[r²SCAN with hybrid band edges] amorphous Ca0.8Al0.2O1.1/GaN interface (remark: a learned potential made the glass; this method failed a lab check: barrier for electrons): electron barrier = 1.402 eV
[HSE06] monoclinic chromium(III) chloride (CrCl3) (space group C2/m, #12): computed least direct gap = 3.92 eV [measured: optical gap = 3.1 eV (monoclinic layered, optical transmission)]
[PBEsol] zircon-type ZrSiO4, +2% biaxial strain in the (110) plane: lowest optical phonon at the zone centre (negative if imaginary) = 138.7 cm⁻¹, mean lattice thermal conductivity at 300 K = 16.90 W/(m K), lattice thermal conductivity across the c axis at 300 K = 16.46 W/(m K), lattice thermal conductivity along the c axis at 300 K = 17.76 W/(m K), mean lattice thermal conductivity at 300 K with a single isotope of each element = 17.16 W/(m K) [measured: unstrained ZrSiO4 (zircon, I41/amd): thermal conductivity = 5.02 W/(m K) (ceramic, 298 K), thermal conductivity = 0.0401 W/(cm K), or 4.01 W/(m K) (single crystal, in the basal plane, 318.7 K, natural crystal with some impurity), thermal conductivity = 4.05 W/(m K) (single crystal, along c, 311 K, natural mineral, high vacuum apparatus)]
[r2SCAN] tetragonal PdCu4Al2 (space group I4/mmm, #139): resistivity times mean free path along worst axis = 10.2 ×10⁻¹⁶ Ω m²
[r²SCAN and PBEsol+U] Cu3Mo2O9 (space group P-1): electronic permittivity = 4.68, ionic permittivity = 3.43, refractive index = 2.16, birefringence = 0.273, reflectance below the gap = 0.135, electronic polarisability = 24.7 Å³ per formula unit
[evGW0 from r²SCAN] tetragonal zinc titanium nitride (ZnTiN2) (space group P-4m2, #115): least direct gap by evGW0 = 4.20 eV
[r2SCAN] Ba3Sn2O7 (space group I4/mmm), at 600 K: frequency below which heat is carried (50%) = 57 cm-1, frequency below which heat is carried (90%) = 284 cm-1
[r2SCAN] tetragonal LaPd2Au (space group P4/mmm, #123): absorption of a small sphere in water (400 to 700 nm) = 15 μm²/μm³, absorption of a small sphere in water (700 to 1350 nm) = 5.0 μm²/μm³
[r²SCAN+rVV10] a-SiO2-ZrO2 (molar ratio 61:39) (remark: a learned potential made the glass): mean Born charge (O) = -1.95 e, mean Born charge (Si) = 3.47 e, mean Born charge (Zr) = 4.59 e
[GFN1-xTB (tight binding)] B4N2PAs (space group P3m1): volume = 9.4 Å³/atom
[r2SCAN] tetragonal Nb2WMn (space group P4/mmm, #123): interband ε2 (0.5 eV) = 63, interband ε2 (0.75 eV) = 67, interband ε2 (1 eV) = 67, interband ε2 (1.25 eV) = 47, interband ε2 (1.5 eV) = 41, interband ε2 (2 eV) = 27
[r2SCAN] trigonal SrPdWO6 (space group P312, #149) (remark: signs depend on the cell's orientation): electrons' part of the Pockels coefficient (r22) = -0.59 pm/V, electrons' part of the Pockels coefficient (r41) = 0.00 pm/V
[HSE06+SOC] orthorhombic SrMgH4 (space group Cmc2_1, #36), positive charge carriers (holes): highest power factor over relaxation time (with a coefficient of at least 100 microvolt per K, 300 K) = 3.7 ×10¹⁰ W/(m K² s)
[r2SCAN] cubic Cs2Sn2Se3 (space group P2_13, #198): density = 4.40 g/cm³, energy above competing phases = 61 meV/atom, cohesive energy = 3.10 eV/atom
[r2SCAN] orthorhombic LiSrN (space group Pnma, #62): volume = 16.5 Å³/atom
[r2SCAN] tetragonal Ti2PtGa2 (space group P4/mbm, #127): electrons per atom (filled shells, Ti 3d) = 2.9, band centre from the Fermi level (filled shells, Ti 3d) = -1.65 eV, electrons per atom (filled shells, Pt 5d) = 8.9, band centre from the Fermi level (filled shells, Pt 5d) = -3.87 eV, electrons per atom (filled shells, Ga 4s) = 1.1, band centre from the Fermi level (filled shells, Ga 4s) = -7.34 eV
[r2SCAN] tetragonal Na5Gd4Si4O16F (space group I-4, #82): vibrational free energy (50 K) = 70 meV/atom, vibrational free energy (100 K) = 69 meV/atom, vibrational free energy (200 K) = 58 meV/atom, vibrational free energy (298 K) = 41 meV/atom, vibrational free energy (600 K) = -49 meV/atom, vibrational free energy (1000 K) = -223 meV/atom
[r2SCAN] monoclinic InSn2 (space group C2/m, #12): volume = 26.9 Å³/atom
[r2SCAN] BaMn2As2 (space group I4/mmm), at 600 K: cubic forces at classical thermal displacements percent of harmonic = 29, four phonon percent of heat carrying phonons scattering = 23, tunnelling percent of conductivity = 5
[r²SCAN with HSE06 band edges] 6H-SiC(000-1)/YRh5 interface (remark: this method failed its lab check): electron barrier = 0.78 eV, hole barrier = 2.13 eV
[r2SCAN] hexagonal BaZnSi (space group P6_3/mmc, #194): resistivity times mean free path along worst axis = 131 ×10⁻¹⁶ Ω m²
[r2SCAN] substitutional N at the SiO2/Si(001) interface, Si site, rough interface model, 0.84×10¹⁴ per cm² (remark: another sort of site lies lower; the reference site may not be converged; an idealized interface; this method failed its lab check): segregation energy (from the interior of Si) = -1.61 eV
[r²SCAN+U] CaTi2O4-type magnesium chromite: elastic constant (C44) = 134 GPa, elastic constant (C55) = 43.6 GPa, elastic constant (C66) = 119 GPa
[HSE06+BSE] rhombohedral AgBC4PN3 (space group R3m, #160): binding energy of the lowest direct exciton = 2.813 eV, energy of the lowest bright exciton = 3.465 eV
[r2SCAN] rhombohedral YTiAs2 (space group R-3m, #166): field gradient Vzz (Y) = 0.95 ×10²¹ V/m², field gradient's asymmetry (Y) = 0.00, field gradient Vzz (Ti) = -1.13 ×10²¹ V/m², field gradient's asymmetry (Ti) = 0.00, quadrupole coupling size (Ti) = 6.73 MHz, highest NQR line (Ti) = 1.44 MHz
[r²SCAN+SOC] monoclinic double perovskite Sr2CaMoO6, electrons in the conduction band: Seebeck coefficient at 300 K (doping 1e+18 per cm³) = -600 μV/K, Seebeck coefficient at 300 K (doping 1e+19 per cm³) = -405 μV/K, Seebeck coefficient at 300 K (doping 1e+20 per cm³) = -225 μV/K, Seebeck coefficient at 300 K (doping 1e+21 per cm³) = -85 μV/K
[r²SCAN+rVV10] rhombohedral Li4Y3PaTe8 (space group R-3m, #166): sizes of spin moments (with spin-orbit coupling, Pa) = 1.18 μB
[PET-MAD-S 1.6 (machine-learned potential)] Mg3Te2S (space group Cc), +1.5% biaxial strain in the (001) plane: energy relative to the unstrained cell = 3.216 meV/atom, mean in-plane stress, positive in tension = 1.160 GPa
[r2SCAN] AlSb(110)/In interface: interface energy = 0.253 J/m²
[r2SCAN] rhombohedral RbZn4Sb3O12 (space group R3, #146): hole mass (in the ab plane) = 6.4 m_e, hole mass (along c) = 17 m_e
[HSE06] orthorhombic GaAlAsSb (space group Pmc2_1, #26), (110) surface plane, 14.4 Å film: surface energy = 0.51 J/m2
[r2SCAN] tetragonal TiCo2Ir (space group P4/mmm, #123): bulk modulus = 214 GPa